Tin (Sn)
Electron affinity: 107 kJ/mol

Antimony (Sb)
Electron affinity: 101 kJ/mol

Tellurium (Te)
Electron affinity: 190 kJ/mol

Iodine (I)
Electron affinity: 295 kJ/mol

Xenon (Xe)
Electron affinity: no stable anion

Cesium (Cs)
Electron affinity: 46 kJ/mol